Calculated properties

Cl6 Na1 Tl1 U1 (space group No. 163) was studied in HSE06, where its calculated smallest valence-to-conduction band separation at the same k-point equals 3.27 eV.
Within HSE06, Be1 O7 Si2 Sn2 (space group No. 113) is found to have a calculated smallest valence-to-conduction band separation at the same k-point of 3.89 eV.
Within HSE06, Ac1 Mg1 O6 Re1 (space group No. 149) is found to have a calculated smallest valence-to-conduction band separation at the same k-point of 3.39 eV, a calculated SOC-corrected band gap of 3.18 eV and a calculated spin-orbit-corrected direct band-gap energy of 3.26 eV.
Within HSE06, Ag1 Au1 Se3 Si1 (space group No. 9) is found to have a calculated smallest valence-to-conduction band separation at the same k-point of 2.56 eV.
Cl5 Li1 Pu1 Tl1 (space group No. 15) was studied in HSE06, where its calculated smallest valence-to-conduction band separation at the same k-point equals 3.53 eV.
Within HSE06, C26H20B2F8N8Pd (space group No. 2) is found to have a calculated smallest valence-to-conduction band separation at the same k-point of 3.69 eV and a calculated SOC-corrected band gap of 3.61 eV.
Within r2SCAN+rVV10, RbSrBeBr5 (space group C2/c) is found to have a calculated smallest valence-to-conduction band separation at the same k-point of 5.10 eV.
Within r2SCAN, LiBa2CoH6 (space group P-3m1) is found to have a calculated smallest valence-to-conduction band separation at the same k-point of 1.05 eV.
hafnium germanate (space group No. 141) was studied in HSE06, where its calculated smallest valence-to-conduction band separation at the same k-point equals 6.29 eV, its calculated SOC-corrected band gap equals 6.29 eV, its D_calc equals 7.51 g/cm³ and its signed distance to the hull of all other phases (positive above) equals 10 meV atom⁻¹.
F8 Hg2 Sr1 (space group No. 97) was studied in HSE06, where its calculated smallest valence-to-conduction band separation at the same k-point equals 2.37 eV and its calculated SOC-corrected band gap equals 2.28 eV.
SrHoInBr6 (space group P-31c) was studied in r2SCAN+rVV10 (remark: 4f levels left out), where its calculated smallest valence-to-conduction band separation at the same k-point equals 3.50 eV.
Ba2 P2 Zn1 (space group No. 72) was studied in HSE06, where its calculated smallest valence-to-conduction band separation at the same k-point equals 1.39 eV and its calculated SOC-corrected band gap equals 1.21 eV.
Within HSE06, Ba2 Ce1 O4 (space group No. 189) is found to have a calculated smallest valence-to-conduction band separation at the same k-point of 3.94 eV.
Within HSE06, Rb2B2S5 (space group Pnma) is found to have a calculated smallest valence-to-conduction band separation at the same k-point of 3.91 eV and a calculated SOC-corrected band gap of 3.91 eV.
Within HSE06, Ag1 Cd2 In1 Se4 (space group No. 121) is found to have a calculated smallest valence-to-conduction band separation at the same k-point of 1.19 eV and a calculated SOC-corrected band gap of 1.11 eV.
Ge1 Na2 S4 Sr1 (space group No. 161) (geometry: r2SCAN) was studied in G0W0@r2SCAN, where its calculated smallest valence-to-conduction band separation at the same k-point equals 4.68 eV. In experiments on it, the band gap is 3.8 eV (powder, optical absorption edge).
Hg1 Se4 Th1 (space group No. 2) was studied in r2SCAN+rVV10, where its calculated smallest valence-to-conduction band separation at the same k-point equals 1.81 eV.
C18H15AlCl3P (space group No. 2) was studied in r2SCAN+rVV10, where its calculated smallest valence-to-conduction band separation at the same k-point equals 4.19 eV.
Within r2SCANh, MoF5 (space group C2/m) is found to have a calculated smallest valence-to-conduction band separation at the same k-point of 1.93 eV.
Co1 F8 Ni3 (space group No. 21) was studied in HSE06, where its calculated smallest valence-to-conduction band separation at the same k-point equals 5.01 eV.
Within HSE06, sodium ferrate(IV) (space group No. 2) is found to have a calculated smallest valence-to-conduction band separation at the same k-point of 2.49 eV.
Within DD-r2SCANH with spin-orbit coupling, Zn2MoO4(SeO3) (space group P21) (on the r2SCAN structure) is found to have a calculated smallest valence-to-conduction band separation at the same k-point of 6.58 eV.
Within GW (G0W0@r2SCAN), ordered AgAlSe1.5S0.5 (space group No. 5) is found to have a calculated smallest valence-to-conduction band separation at the same k-point of 2.81 eV, a quasiparticle renormalization factor Z at the VBM of 0.77, a quasiparticle weight at the conduction band minimum of 0.81, a calculated SOC-corrected band gap of 2.78 eV and a calculated spin-orbit-corrected direct band-gap energy of 2.78 eV.
ordered Ga0.5Al0.5F3 (space group No. 148) was studied in HSE06, where its calculated smallest valence-to-conduction band separation at the same k-point equals 8.93 eV.
Within r2SCAN+rVV10, As1 Cs1 K1 Na1 (space group No. 164) is found to have a calculated smallest valence-to-conduction band separation at the same k-point of 0.68 eV.
Within r2SCAN, Dy4GaSbS9 (space group Aea2) (remark: 4f levels left out) is found to have a calculated smallest valence-to-conduction band separation at the same k-point of 2.66 eV, a calculated SOC-corrected band gap of 2.55 eV and a calculated spin-orbit-corrected direct band-gap energy of 2.59 eV. When Dy4GaSbS9 (Aea2) is measured, the band gap is 2.58 eV (orthorhombic).
O4 Pb1 Zr1 (space group No. 109) was studied in HSE06, where its calculated smallest valence-to-conduction band separation at the same k-point equals 2.28 eV, its calculated SOC-corrected band gap equals 2.30 eV and its calculated spin-orbit-corrected direct band-gap energy equals 2.30 eV.
Within r2SCAN, As4 Rb2 Zn5 (space group No. 63) is found to have a calculated smallest valence-to-conduction band separation at the same k-point of 1.02 eV.
Within HSE06, Au2 Hg1 S3 Sn1 Te1 (space group No. 8) is found to have a calculated smallest valence-to-conduction band separation at the same k-point of 0.71 eV.
C17H16AgClN2 (space group No. 2) was studied in HSE06, where its calculated smallest valence-to-conduction band separation at the same k-point equals 4.54 eV and its calculated SOC-corrected band gap equals 4.50 eV.
Within HSE06, La3 O10 Re2 (space group No. 12) is found to have a calculated smallest valence-to-conduction band separation at the same k-point of 1.42 eV.
orthorhombic bismuth chromite was studied in r2SCAN+U, where its calculated smallest valence-to-conduction band separation at the same k-point equals 2.71 eV.